compound & symmetry & case & theory & remark & result & observed \\
\hline
HoSH & P-6m2 & - & r2SCAN meta-GGA & - & volume 15 Å³ per atom & - \\
hexagonal La$_{5}$ZnPb$_{3}$ & P6$_{3}$/mcm & biaxially strained by -0.8% in the (0001) plane & r2SCAN meta-GGA & - & strain normal to the (0001) plane 0.839 % & - \\
tetragonal TiIrPtZn & I-4m2 & - & r2SCAN meta-GGA & - & wavelength (dip in reflectance) 700 nm; reflectance (dip in reflectance) 52 % & - \\
tetragonal GdTaSi & P4/nmm & - & r2SCAN meta-GGA & - & plasma frequency 3.77 eV; rms Fermi velocity 6.81 ×10⁵ m/s; resistivity times mean free path 24.0 ×10⁻¹⁶ Ω m²; lowest plasma frequency 1.94 eV; highest plasma frequency 4.41 eV; resistivity times mean free path along best axis 17.7 ×10⁻¹⁶ Ω m² & - \\
cherepanovite (RhAs) & - & - & r²SCAN+rVV10 & - & volume 15 Å³ per atom & volume 15.09 Å³/atom (diffraction) \\
Cs2MgHf2Te6 & C2/m & - & r²SCAN+rVV10 & - & mean Bader basin volume (Cs) 39.5 Å³; mean Bader basin volume (Mg) 6.8 Å³; mean Bader basin volume (Hf) 15.1 Å³; mean Bader basin volume (Te) 46.0 Å³ & - \\
monoclinic Bi$_{5}$S$_{7}$ & C2/m & - & r²SCAN+rVV10, from the Fermi surface & - & mean plasma frequency 2.59 eV & - \\
Sc2VCo3 & P63/mmc & - & r2SCAN meta-GGA & - & hydrostatic bulk modulus 132 GPa & - \\
tetragonal Zr$_{4}$PdAg$_{3}$ & P4/mmm & - & HSE06 hybrid DFT & - & density of states within about 0.2 eV of the Fermi level 0.875 states/eV per atom & - \\
Nb$_{12.3}$La$_{12}$Hf$_{9}$O$_{66.7}$ glass & - & - & r²SCAN+rVV10 & a learned potential made the glass & mean Born charge (Hf) 5.02 e; mean Born charge (La) 4.38 e; mean Born charge (Nb) 5.63 e; mean Born charge (O) -2.50 e & - \\
orthorhombic Hg(NH$_{2}$)Cl & Pmma & - & r²SCAN+rVV10 & - & bulk modulus 38 GPa & - \\
orthorhombic Zn$_{3}$RhGa$_{2}$ & Immm & - & DFT (PBEsol) & - & elastic Debye temperature 305.9 K & - \\
orthorhombic PrZn$_{3}$(101) surface & Pnma & - & r2SCAN meta-GGA & - & surface energy 1.1 J/m² & - \\
tetragonal Cu$_{4}$CdZnSn$_{2}$S$_{8}$ & P-42m & at a temperature of 300 K & r2SCAN meta-GGA & - & lattice thermal conductivity (a) 7.3 W/(m K); lattice thermal conductivity (b) 7.3 W/(m K); lattice thermal conductivity (c) 5.9 W/(m K) & - \\
monoclinic FeV$_{3}$O$_{8}$ & Cm & - & HSE06 hybrid DFT & - & theoretical band gap 2.1 eV & - \\
amorphous La2O3 & - & Pt on La's site & HSE06 hybrid DFT & this method missed its lab check; a learned potential made the glass & standard deviation over sites of the vertical level above valence band (charge -3 to -2) 0.12 eV & - \\
tetragonal MgZr$_{2}$Au & P4mm & - & r2SCAN meta-GGA & - & energy of formation -0.3 eV per atom & - \\
Ir5Ni & P4/mmm & -2% biaxial strain in the (110) plane & r2SCAN meta-GGA & - & volume 13 Å³ per atom & - \\
beta-TeO$_{3}$ & - & nickel incorporated on the tellurium sublattice & r²SCAN with HSE06 band edges & - & transition level above valence band (-1/-2) 1.77 eV; transition level below conduction band (-1/-2) 1.16 eV & - \\
orthorhombic RbBeP & Pnma & - & r²SCAN+rVV10 shifted to the HSE06 gap & - & onset of direct absorption at 1 per μm 3.13 eV; theoretical onset above band gap 0.36 eV; onset of direct absorption at 10 per μm 3.23 eV; direct absorption at 589 nm 0.00 per μm; efficiency of an ideal solar cell 0.5 μm thick by direct absorption 3.5 % & - \\
Ca2Mg2CuP3 & P63/mmc & holes & HSE06 + SOC & - & Seebeck coefficient at 900 K (doping 1e+18 per cm³) 597 μV/K; Seebeck coefficient at 900 K (doping 1e+19 per cm³) 409 μV/K; Seebeck coefficient at 900 K (doping 1e+20 per cm³) 212 μV/K; Seebeck coefficient at 900 K (doping 1e+21 per cm³) 43 μV/K & - \\
rhombohedral CdInPSe & R3m & cadmium-on-indium antisite defect, in the growth regime where the defect forms most readily & r²SCAN+rVV10 with HSE06 band edges & - & formation energy with Fermi level at valence band top (charge 0) 1.23 eV; formation energy with Fermi level at valence band top (charge -1) 1.27 eV & - \\
orthorhombic CsCe$_{2}$Te$_{6}$ & Amm2 & - & r²SCAN+rVV10 & - & energy of formation -1.2 eV per atom & - \\
tetragonal LaSnO & P4/nmm & - & Eliashberg theory (on r²SCAN's linear response, with PBEsol's spin-orbit correction) & - & Sommerfeld coefficient γ in r2SCAN, with any correction for spin-orbit coupling 2.48 mJ/(mol K²); superconducting temperature by anisotropic Eliashberg theory in r2SCAN, with any correction for spin-orbit coupling 3.0 K; electron-phonon coupling λ 0.62; superconducting temperature by isotropic Eliashberg theory 1.5 K; spread of the superconducting gap over the Fermi surface in r2SCAN, with any correction for spin-orbit coupling 157 %; London penetration depth without defects in r2SCAN, with any correction for spin-orbit coupling 58 nm & - \\
trigonal Ca$_{5}$Nb$_{4}$O$_{15}$ & P-3m1 & electrons as charge carriers & r²SCAN + SOC & - & Seebeck coefficient at 600 K (doping 1e+18 per cm³) -755 μV/K; Seebeck coefficient at 600 K (doping 1e+19 per cm³) -557 μV/K; Seebeck coefficient at 600 K (doping 1e+20 per cm³) -362 μV/K; Seebeck coefficient at 600 K (doping 1e+21 per cm³) -175 μV/K & - \\
BaAg$_{5}$(11-21) on a BeSe(110) substrate & - & - & r²SCAN+rVV10 & - & shortest distance across 2.46 Å; interface dipole -1.32 eV & - \\
tetragonal Ag$_{2}$AlSn & P4/mmm & - & r2SCAN meta-GGA & - & states at the Fermi level per eV per atom of its element (Ag 4d) 0.057; states at the Fermi level per eV per atom of its element (Al 3p) 0.35; states at the Fermi level per eV per atom of its element (Sn 5s) 0.088; states at the Fermi level per eV per atom of its element (Sn 5p) 0.37 & - \\
RbCuSe & I4/mmm & - & DFT (PBEsol) & - & theoretical smallest direct gap 1.120 eV & - \\
monoclinic Mo$_{2}$Ga$_{3}$Al$_{4}$ & C2/m & - & r2SCAN meta-GGA & - & states at the Fermi level per eV per atom of its element (Mo 4d) 0.65; states at the Fermi level per eV per atom of its element (Ga 4s) 0.061; states at the Fermi level per eV per atom of its element (Ga 4p) 0.17; states at the Fermi level per eV per atom of its element (Al 3p) 0.10 & - \\
tetragonal MgGa$_{2}$SiAs$_{4}$ & I-42m & - & r2SCAN meta-GGA & - & electron density of states mass 0.16 m_e; effective density of conduction states at 300 K 1.5e+18 per cm³; distance to the next conduction band 0.47 eV; hole mass 0.44 m_e; hole density of states mass 0.60 m_e; effective density of valence states at 300 K 1.2e+19 per cm³ & - \\
V2O5 & Cc & holes & r²SCAN + SOC & - & Seebeck coefficient at 300 K (doping 1e+18 per cm³) 682 μV/K; Seebeck coefficient at 300 K (doping 1e+19 per cm³) 484 μV/K; Seebeck coefficient at 300 K (doping 1e+20 per cm³) 289 μV/K; Seebeck coefficient at 300 K (doping 1e+21 per cm³) 113 μV/K & - \\
BaCuAuP & P4/nmm & - & r2SCAN meta-GGA & - & volume 22 Å³ per atom & - \\